Calculated properties

crystal & symmetry & system & theory & remark & result & lab value \\
\hline
amorphous Al13Te87 oxide & - & - & r2SCAN+rVV10 & a learned potential made the glass & density (d) 5.383 g/cc; E 50.609 GPa; average cation CN 4.074; average bond length 1.935 Å; ΔE_f -1.318 eV atom⁻¹ & - \\
KZn4P3 & R-3m & - & M06 & - & calculated E_g (direct) 2.027 eV & - \\
(110)-oriented Pt2Ni3Al5 surface & P4/mmm, no. 123 & 8.3 Å slab & BLYP & doubtful: it includes the strain energy of another functional's geometry & surface energy per unit area 0.61 J m-2 & - \\
Hg3Zn2S4Te & R3m, no. 160 & - & DFT-HSE06 & - & calculated band gap E_g 0.51 eV & - \\
CuAlS2(110) contacted by TiAl3(112) & - & - & r2SCAN+rVV10 with HSE06 band edges & this method failed a lab check: a barrier's change between two metals on one substrate & electron injection barrier 1.41 eV; hole injection barrier 1.73 eV & - \\
CClSb & I4mm, no. 107 & P = 1.5 GPa & MS0 & - & conduction-band effective mass 0.83 m₀ & - \\
Ba3Pu4O12 & C2/m, no. 12 & - & r2SCAN+U & - & formation enthalpy -3.25 eV atom⁻¹ & - \\
(101)-oriented YMnSe3 surface & Pnma, no. 62 & top layer Se, then Y & DFT-r2SCAN & - & direction-averaged surface stress (tensile positive) 0.9 N/m & - \\
Hf3TiO8 & P-1, no. 2 & H_i, growth conditions giving the lowest defect formation energy & r2SCAN with HSE06 band edges & - & midgap formation energy 0.39 eV & - \\
C18H12 & C2/c, no. 15 & - & r2SCAN+rVV10 & - & hole effective mass along b 1.8 m₀; hole effective mass at 6° from the a axis 2.4 m₀; hole effective mass at 6° from the normal to the ab plane 3.9 m₀ & - \\
Li2RbPS4 & I-42m, no. 121 & - & DFT-r2SCAN & - & harmonic average of the effective mass of holes over crystal directions 2.152 m₀ & - \\
Ba4Mg5Y & - & thin film exposing the (110) face, thickness: approx. 12 Å, indexing: ordered cell, substitution: Ca for outermost Ba & vdW-DF2 & - & work function 3.21 eV & - \\
TlV2Cl6 & C2/m, no. 12 & - & DFT-HSE06 & - & magnitude of the largest V magnetic moment within atomic spheres 2.42 Bohr magnetons & - \\
CsScNpSe5 & Cmcm, no. 63 & - & DFT-HSE06 & - & calculated E_g^dir 1.38 eV & - \\
As3PTe6 & Cm, no. 8 & - & mBEEF & doubtful: it includes the strain energy of another functional's geometry & formation enthalpy 0.06 eV atom⁻¹ & - \\
LiGa(PO4)F & P-1, no. 2 & - & DFT-r2SCAN & - & electron effective mass for density of states calculations 0.52 m₀; N_C (300 K) 9.5e+18 cm^-3; splitting between the lowest and second-lowest conduction bands 2.38 eV; m_h* 4.3 m₀; DOS effective mass m*_DOS (holes) 6.3 m₀; effective density of states in the valence band at 300 K 3.9e+20 cm^-3 & - \\
Ti3Fe3Ge2Si & P-62m, no. 189 & - & r2SCAN + spin-orbit coupling & - & orbital magnetic moment of titanium with spins along [120] 0.000 Bohr magnetons & - \\
Ca2LaNbO6 & R3, no. 146 & Eu_Ca, 3a position with (x, y, z) = (0, 0, 0) & r2SCAN with HSE06 band edges & - & 300 K emission peak width (FWHM) for capture of a VBM hole by the 0 charge state 0.57 eV & - \\
In(TeO3)Br & P21/c, no. 14 & - & r2SCAN+rVV10 & - & elastic constant C46 -6.5 GPa & - \\
LiTlThSe3 & Cmcm, no. 63 & - & r2SCAN+rVV10 & - & electron effective mass for density of states calculations 0.91 m₀; N_C (300 K) 2.2e+19 cm^-3; splitting between the lowest and second-lowest conduction bands 0.12 eV; m_h* 0.92 m₀; DOS effective mass m*_DOS (holes) 1.4 m₀; effective density of states in the valence band at 300 K 4.1e+19 cm^-3 & - \\
K3TaSe3S & Cm & - & HSEsol & - & cell volume per atom 31.8 Å³/atom & - \\
NiGaAlO4 & Imma, no. 74 & Sn_Ga, 1 out of 4 & DFT-r2SCAN & not the ground state & a-axis lattice constant 5.792 Å; lattice parameter b 5.834 Å; c 8.291 Å; average bond length at the dopant site (4 nearest neighbors) 2.050 Å; relative variation of the volume per atom 3.923 % & - \\
ScMgZn & P63/mmc, no. 194 & - & DFT-r2SCAN & - & scandium 3d density of states at the Fermi energy per eV per scandium atom 1.19; zinc 3d density of states at the Fermi energy per eV per zinc atom 0.012 & - \\
CaCuZn & Pmma, no. 51 & - & DFT-r2SCAN & - & unscreened Drude plasma energy 6.31 eV; minimum unscreened ħω_p over polarizations 5.75 eV; lowest-energy plasmon 10.88 eV; plasmonic quality factor −ε_1/ε_2 at 633 nm 2.0; solar absorptance of an opaque sample 24 % & - \\
β-SnSe & Cmcm & (111) surface, ending in SnSe over SnSe, from the bulk band edges & DFT-HSE06 & - & valence band maximum below the vacuum level 4.65 eV & SnSe (orthorhombic (GeS-type, Pnma)): surface ionisation energy 4.92 eV ((100) face, XPS secondary cut-off) \\
wurtzite boron phosphide & - & under uniaxial strain of -0.8% in the [11-20] direction & DFT-HSE06 & - & calculated E_g (direct) 3.578 eV & BP (F-43m): smallest direct gap 4.25 eV (film, photo- and electroreflectance) \\
CuInTeS & Cc, no. 9 & - & r2SCAN + spin-orbit coupling & The undoped crystal's own electrons and holes change the coefficient by 10 μV/K or more up to 10¹⁸ per cm³ at 600 K and up to 10¹⁹ at 900 K, and the second set's often at heavier doping and lower temperature too. Those values, of which some even have their sign reversed, hang on the gap, and on giving electrons and holes the same relaxation time. r2SCAN usually makes a gap too narrow. HSE06 gives these bands a gap of 1.00 eV & intrinsic conductivity normalised by the scattering time τ along the axis of highest σ at 300 K 0.00038 ×10¹⁸ per Ω m s; intrinsic conductivity normalised by the scattering time τ along the axis of highest σ at 600 K 0.069 ×10¹⁸ per Ω m s; intrinsic conductivity normalised by the scattering time τ along the axis of highest σ at 900 K 0.49 ×10¹⁸ per Ω m s; undoped electrical conductivity over relaxation time along the second principal axis at 300 K 0.00031 ×10¹⁸ per Ω m s; undoped electrical conductivity over relaxation time along the second principal axis at 600 K 0.058 ×10¹⁸ per Ω m s; undoped electrical conductivity over relaxation time along the second principal axis at 900 K 0.42 ×10¹⁸ per Ω m s & - \\
iridium(III) sulfide (Ir2S3) & Pbcn, no. 60 & P_S, 4c site at fractional coordinates (0, 0.55, 0.25), growth optimized for forming this defect & r2SCAN with HSE06 band edges & - & formation energy in the 0 charge state with the Fermi level at the valence band maximum 1.84 eV; formation energy in the -1 charge state with the Fermi level at the valence band maximum 1.87 eV & - \\
La6AgTe8 & R-3 & - & r2SCAN+rVV10 & - & total spin moment M_spin with spin–orbit coupling (SOC) 1.12 μB per formula unit & - \\
Rb2HgSnTe4 & I-42m, no. 121 & - & DFT-PBEsol & - & a-axis lattice constant 8.748 Å; c 7.363 Å; theoretical density 5.898 g/cc; ⟨d_NN⟩ 3.021 Å & a = 8.766, c = 7.353 Å (100 K, diffraction) \\
Zn2OS & I-42d, no. 122 & O_i & DFT-HSE06 & - & ε(0/+) − E_v 0.59 eV; donor ionization energy (0/+) 1.97 eV & - \\
ZrPd2Zn2 & C2/m, no. 12 & - & DFT-r2SCAN & - & optical reflectivity R at 450 nm 50 %; optical reflectivity R at 550 nm 56 %; optical reflectivity R at 633 nm 57 %; optical reflectivity R at 650 nm 57 % & - \\